Computed values

formula, space group, case, theory, remark, result, experiment
NiGa2, Fm-3m, -, r2SCAN meta-GGA, -, NN Ni–Ga separation 2.44 angstrom, -
CB4Cl6O, "R3m, #160", +3% shear strain between [11-20] and [0001], PBEsol+D3(BJ), -, calculated minimum direct band gap 4.076 eV, -
Al5PtCu4, "P4/mmm, #123", on the lattice of Ir4PtAl5, HSEsol, -, average DOS within approximately ±0.2 eV of the Fermi level 0.233 states/eV per atom, -
Zn3Hg3SeTe5, "Pm, #6", "neutral mercury on the zinc site (Hg(Zn)) (site 2 of 3), 24-atom cell, from the pure elements", DFT-LDA, doubtful: it includes the strain energy of another functional's geometry, E_f 0.43 eV, -
MnMgLa2O6, "R-3, #148", -, r²SCAN+U, -, electron density-of-states effective mass 2.1 m_0; effective density of states in the conduction band at room temperature 7.5e+19 cm^-3; splitting between the lowest CB and the next like-spin CB 0.24 eV; m_h* 3.2 m_0; m_dh* 3.1 m_0; N_V (300 K) 1.4e+20 cm^-3, -
ZnBaAsF, "P4/nmm, #129", -, PBEsol+D3(BJ), doubtful: it includes the strain energy of another functional's geometry, ΔH_f -1.93 eV/atom, -
AlBeFeV, "F-43m, #216", -, r2SCAN meta-GGA, -, electron density-of-states effective mass 2.1 m_0; effective density of states in the conduction band at room temperature 7.8e+19 cm^-3; energy difference between the first and second conduction bands 0.37 eV; m_h* 0.75 m_0; m_dh* 4.3 m_0; N_V (300 K) 2.2e+20 cm^-3, -
LiMnC2O6, "P-1, #2", -, r²SCAN+U, -, ΔE to next VB (same spin) 0.49 eV, -
calcium metaantimonate, "C2/m, #12", -, DFT (PBEsol), -, ΔH_f -1.82 eV/atom, -
amorphous Hf19.5Y6.7Nb5.4Zr2O66.4, -, -, r²SCAN+rVV10, a learned potential made the glass; this method failed its lab check; its conductivities tend to be low, Allen–Feldman thermal conductivity κ_AF at room temperature 0.866 W/mK; thermal diffusivity κ/(ρc) at room temperature 0.344 mm²/s, -
BeSiP2, "I-42d, #122", "copper-on-beryllium substitution (Cu(Be)), 1 in 16", DFT (PBEsol), -, calculated largest energy gap near the Fermi level 0.881 eV; calculated highest occupied to lowest unoccupied eigenvalue gap 0.000 eV, -
NbUCsO6, "P21/c, #14", -, r2SCAN meta-GGA, -, ΔH_f -3.03 eV/atom, -
Y8Te4Se3S, "R-3m, #166", -, r²SCAN+rVV10, -, position of the reflectivity dip 400 nm; reflectivity at the dip 18 %, -
tantalum disulphide, "R-3m, #166", -, r²SCAN+rVV10, -, free-carrier plasma energy without interband screening 4.68 eV; smallest eigenvalue of the unscreened plasma frequency tensor 1.40 eV; energy of the lowest-lying plasmon 21.69 eV; quasi-static Q_LSPR (−ε_1/ε_2) at 633 nm 0.15; total solar absorptance of an opaque surface 55 %, "TaS2 (P63/mmc): plasma energy 2.98 eV (single crystal, in the basal plane, in-plane reflectivity)"
GaPCl, "R-3m, #166", -, r²SCAN+rVV10, -, mean atomic volume 23.6 Å³ per atom, -
Ga3PTe3, "Cm, #8", -, HSE06 + spin-orbit coupling, -, relaxation-time-normalized electrical conductivity of the undoped crystal at room temperature 0.00073 ×10¹⁸ per Ω m s; relaxation-time-normalized electrical conductivity of the undoped crystal at 600 K 0.094 ×10¹⁸ per Ω m s; relaxation-time-normalized electrical conductivity of the undoped crystal at 900 K 0.68 ×10¹⁸ per Ω m s, -
IrNdSi3, "I4mm, #107", -, HSE06 hybrid DFT, -, a-axis electrical conductivity per relaxation time σ/τ of the undoped material at room temperature 400 ×10¹⁸ per Ω m s; a-axis electrical conductivity per relaxation time σ/τ of the undoped material at 600 K 400 ×10¹⁸ per Ω m s; a-axis electrical conductivity per relaxation time σ/τ of the undoped material at 900 K 400 ×10¹⁸ per Ω m s; σ_cc/τ at zero doping and T = 300 K 360 ×10¹⁸ per Ω m s; σ_cc/τ at zero doping and T = 600 K 360 ×10¹⁸ per Ω m s; σ_cc/τ at zero doping and T = 900 K 360 ×10¹⁸ per Ω m s, -
Pm-3m CoAl(100) on Fddd TiGe2(111), -, -, r²SCAN+rVV10, -, work of separation per unit area 4.55 J/m2; smallest cross-interface atomic separation 2.24 angstrom; contact potential difference V_CPD -0.217 eV, -
α-Fe2O3, R-3c, -, HSEsol, -, bulk modulus B 233 GPa, "bulk modulus 228 GPa (hematite, diamond-anvil XRD)"
CoTiP, "Pnma, #62", electron carriers, r²SCAN + spin-orbit coupling, "The undoped crystal's own electrons and holes change the coefficient by 10 μV/K or more up to 10²⁰ per cm³ at 300 K, up to 10²¹ at 600 K and up to 10²¹ at 900 K, and the second set's often at heavier doping and lower temperature too. Those values, of which some even have their sign reversed, hang on the overlap, and on giving electrons and holes the same relaxation time. r2SCAN can close a real gap. HSE06 gives these bands no gap", (PF/τ)_max (300 K) 4.3 ×10¹⁰ W/(m K² s); (PF/τ)_max (600 K) 6.4 ×10¹⁰ W/(m K² s); (PF/τ)_max (900 K) 4.7 ×10¹⁰ W/(m K² s), -
manganese(II) tantalate, "C2/m, #12", -, r2SCAN meta-GGA, -, magnetic moment 0.56 Bohr magnetons per atom, -
VInTe3, "C2/m, #12", -, r²SCAN+rVV10, -, magnetic moment 0.00 Bohr magnetons per atom, -
Sm3PrS6, "P21/m, #11", -, r²SCAN+rVV10, 4f levels left out, ΔE_hull 26 meV atom⁻¹; theoretical density 5.25 g cm⁻³, -
Pd3IrSc4, "P4/mmm, #123", -, DFT-LDA, doubtful: it includes the strain energy of another functional's geometry, ΔH_f -0.95 eV/atom, -
ClO2NbF6, "Pmmn, #59", -, r²SCAN+rVV10, -, mean net atomic charge of Nb from Bader analysis 3.16 e; mean net atomic charge of Cl from Bader analysis 2.48 e; mean net atomic charge of O from Bader analysis -0.86 e; mean net atomic charge of F from Bader analysis -0.65 e, -
Sn4Cu, "I4/mmm, #139", 119Sn Mössbauer spectrum, r2SCAN meta-GGA, -, Sn isomer shift δ (vs. CaSnO3 or SnO2) 2.43 mm/s; quadrupole splitting (QS) at the Sn site -0.26 mm/s; electric field gradient V_zz at Sn 2.82 ×10²¹ V/m²; electric field gradient asymmetry η at the tin nucleus 0.82, -
MnFe5Al4, P4/mmm, -, HISS, doubtful: it relaxed to a cell whose proportions differ from the given one's by over 8%, calculated E_gap 0.00 eV, -
P6/mmm ThIr5(0001) on P21 Te2O5(001), -, -, r²SCAN+rVV10 with HSE06 band edges, this method failed a lab check: a barrier's change between two metals on one substrate, φ_Bn 0.82 eV; φ_Bp 2.51 eV, -
Au2PtCa3, "Cmmm, #65", -, r2SCAN meta-GGA, -, Fermi-level DOS including spin-orbit effects 0.53 per eV per atom, -
NbSi, "Cmcm, #63", -, r2SCAN meta-GGA, "metallic, and in good metals electrons carry most of the heat", Pugh's ratio B/G 1.84; longitudinal sound velocity v_L 7.19 km/s; shear wave velocity 4.03 km/s; average sound velocity 4.49 km/s; T_Debye 538 K; minimal lattice thermal conductivity (k_min) 1.4 W/mK, -
Y4O4S3, "Amm2, #38", -, r2SCAN meta-GGA, signs depend on the cell's orientation, piezoelectric constant e15 0.29 C/m²; piezoelectric constant e24 -0.32 C/m²; piezoelectric constant e31 0.00 C/m²; piezoelectric constant e32 -0.09 C/m²; piezoelectric constant e33 -0.02 C/m², -
CdHgZn2Te4, Cm, +1% uniaxial strain along [100], DFT-LDA, -, mean atomic volume 30.5 Å³ per atom, -